Computed values

Calculations on orthorhombic HfMnB₄ (hafnium manganese boride) in Pbam (double counting: fixed, bands: r2scan, kelvin: 600) with r²SCAN+DMFT at 600 K with a fixed double counting yield a magnetic-ion PDOS normalized to the total DOS at the poorer DMFT gap edge (0 when the gap is absent or determined by a wide band) of 0.00 %.

Calculations on CuC8H16S4Br in I4 with r²SCAN+rVV10 shifted to the HSE06 gap yield a no(589 nm) of 1.88 and a refractive index for 589 nm light polarised parallel to the c-axis of 1.86.

With r²SCAN with spin–orbit coupling, we obtain for p-type carriers in monoclinic ZnSb₂ (zinc antimonide) in P2₁/c (remark: The undoped crystal's own electrons and holes change the coefficient by 10 μV/K or more up to 10¹⁸ per cm³ at 600 K and up to 10¹⁹ at 900 K, and the second set's often at heavier doping and lower temperature too. Those values hang on the gap, and on giving electrons and holes the same relaxation time. r2SCAN usually makes a gap too narrow. HSE06 gives these bands a gap of 0.80 eV) a Seebeck coefficient α for a doping density of 1e+18/cm³ at 600 K of 470 μV/K, a Seebeck coefficient α for a doping density of 1e+19/cm³ at 600 K of 325 μV/K, a Seebeck coefficient α for a doping density of 1e+20/cm³ at 600 K of 140 μV/K and a Seebeck coefficient α for a doping density of 1e+21/cm³ at 600 K of 34 μV/K.

With DFT (r2SCAN), we obtain for ScMoAl2 in Immm a product of resistivity and electron mean free path along the least favourable axis of 23.2 ×10⁻¹⁶ Ω m².

Calculations on a substitutional Ga impurity at the Si site paired with a substitutional Sn impurity at the Si site in α-quartz SiO₂ in P3₂21 with hybrid DFT (HSE06) (remark: the host may rearrange around Ga_Si–Sn_Si(+1)) yield a transition level ε(+/0) measured from the VBM of 0.16 eV and a transition level ε(+/0) measured down from the CBM of 7.62 eV.

Calculations on triclinic C₂H₆N₈O₅ in P1̄ with r²SCAN+rVV10 yield a volume of 9.2 Å^3/atom. In the lab, it shows a volume of 9.74 Å³/atom (173 K, diffraction).

Calculations on δ-NaAsSe₂ with vdW-DF2 yield a volume of 29.0 Å^3/atom. When it is measured, the volume is 26.13 Å³/atom (diffraction).

Calculations on tetragonal Li₂PuCl₆ (lithium plutonium chloride) in P4₂/mnm with r²SCAN+U yield a plutonium site moment of 3.86 μ_B.

Calculations on monoclinic N in C2/c (-1% axial strain in the [001] direction) with r²SCAN+D3(BJ) yield an E_strain of 0.258 meV per atom and an applied uniaxial stress (σ > 0 for tension) of -0.115 GPa.

Calculations on P63/mmc NiAs(10-10) on F-43m InP(110) with r²SCAN+rVV10 yield a shortest nearest-neighbor distance across the interface of 2.32 Å and an interfacial dipole of 0.48 eV.

With DFT (r2SCAN), we obtain for a neutral Si vacancy defect in tetragonal LaRh₂Si₂ (lanthanum rhodium silicide) in I4/mmm (in the silicon-rich limit) a ΔEf of 2.80 eV.

Calculations on Ru2Si in C2/m with DFT (r2SCAN) yield a reflectance (λ = 450 nm) of 62 %, a reflectance (λ = 550 nm) of 59 %, a reflectance (λ = 633 nm) of 59 % and a reflectance (λ = 650 nm) of 58 %.

Calculations on tetragonal Cu₁₀In₄Ga₅AlS₂₀ in I4̄ with HSE06, with r²SCAN's spin-orbit correction yield a computed band gap Eg in the photovoltaic cell of 1.80 eV.

Calculations on trigonal Pd₂RhTe₆ (palladium rhodium telluride) in P3̄1m with r²SCAN+rVV10 yield an E_f of -0.40 eV atom⁻¹.

With DFT (r2SCAN), we obtain for tetragonal intermetallic MgRh₂Al₂ in P4/mbm a product of resistivity and electron mean free path along the least favourable axis of 16.2 ×10⁻¹⁶ Ω m².

Calculations on MgPd5 in Cmmm with PET-MAD-S 1.6 (machine-learned potential) yield an E_f of -0.34 eV atom⁻¹.

Calculations on GaRuSbO6 in P42nm with DFT (r2SCAN) yield a Weiss temperature θW of -72 K.

With DFT (r2SCAN), we obtain for BaCa2Si3O9 in P-1 a G-modulus of 44.2 GPa, an E-modulus of 113 GPa, a Poisson ratio of 0.28, a D_calc of 3.71 g/cm^3, an incompressibility K of 85.7 GPa and an A^U of 0.39. In experiments on it, the density is 3.67 g/cm³ (walstromite).

With DFT (r2SCAN), we obtain for monoclinic intermetallic CaRhAl₁₁ in C2/m a width of the hyperbolic frequency range of 0.00 eV and an average interband ε₂ between 800 and 2500 nm of 74.

Calculations on tetragonal InGa₂Al₂P₅ (indium gallium aluminum phosphide) in I4̄m2 (-1.5% isotropic strain within the (001) plane) with DFT (PBEsol) yield an E_strain of 3.871 meV per atom and a ⟨σ∥⟩ (tension positive) of -1.924 GPa.

Calculations on a substitutional Pt impurity at the vanadium site in orthorhombic Mg₃V₂O₈ (magnesium vanadium oxide) in Cmce (1 in every 4 substituted) with AM05+U yield a total spin magnetic moment of the cell of 1 μ_B and a maximum site-projected spin moment of 0.417 μ_B.

Calculations on LiGaSe2 in I-42d with hybrid DFT (HSE06) yield a computed E_gap of 3.16 eV. Experimentally, LiGaSe2 (I-42d) has a band gap of 3.3 eV (powder, diffuse reflectance).

Calculations on the (110) surface of tetragonal intermetallic Ca₅Ag₃ in I4/mcm (Ag-terminated, with 2 Ca beneath and, on the other side, Ca₄Ag₂-terminated, with Ag beneath) with DFT (r2SCAN) yield a mean specific surface energy of 0.72 J/m2 and an isotropic part of the mean tensile surface stress of 0.1 N/m.

With hybrid DFT (HSE06), we obtain for trigonal BAl₂As₃ in P3m1 a computed smallest valence-to-conduction band gap at the same k-point of 1.208 eV.